First-principles data

Compound, Space group, Theory, V/N [Å³/atom], lab value
SbTeI, C2/m, rev-vdW-DF2, 35.5, volume 34.63 Å³/atom (diffraction)
Na4CoO4, "P-1, triclinic", DFT (r2SCAN), 13.5, -